First-principles data

Sc3CoRu2Ga3 in P-62m, hexagonal by r2SCAN meta-GGA -> cell volume per atom 16.1 Å³/atom
Y2Sc3In2N7 in R3m, rhombohedral, biaxial ε∥ = -1.5%, (0001) plane by DFT (PBEsol) -> cell volume per atom 12.2 Å³/atom
YGaAl2N4 in C2/m, monoclinic by SevenNet-0 (machine-learned potential) -> cell volume per atom 10.6 Å³/atom
Mg3In2S6 in P3m1, trigonal by r²SCAN+rVV10 -> cell volume per atom 23.0 Å³/atom
KNaMg2H6 in R32, rhombohedral by r2SCAN meta-GGA -> cell volume per atom 12.0 Å³/atom
MgCdCo2Ni2In2 in P-4m2, tetragonal, superlattice, 1/1 stacking by DFT (PBEsol) -> cell volume per atom 14.3 Å³/atom
CdYAl4 in Immm, orthorhombic by SevenNet-l3i5 (machine-learned potential) -> cell volume per atom 20.0 Å³/atom
KNbS2 in P-6m2, hexagonal by r2SCAN meta-GGA -> cell volume per atom 20.1 Å³/atom; vs observed: KNbS2 (P63/mmc): volume 19.65 Å³/atom (diffraction)
Lu3BiTi4O14 in R-3m, rhombohedral by r²SCAN+U -> cell volume per atom 11.7 Å³/atom
TlZnInBr4 in P21/m by r²SCAN+rVV10 -> cell volume per atom 31.5 Å³/atom
Sc3GaO6 in Cmc21 by r2SCAN meta-GGA -> cell volume per atom 11.0 Å³/atom
Tl2CeSb2Se6 in C2/m, monoclinic by r²SCAN+rVV10 -> cell volume per atom 30.7 Å³/atom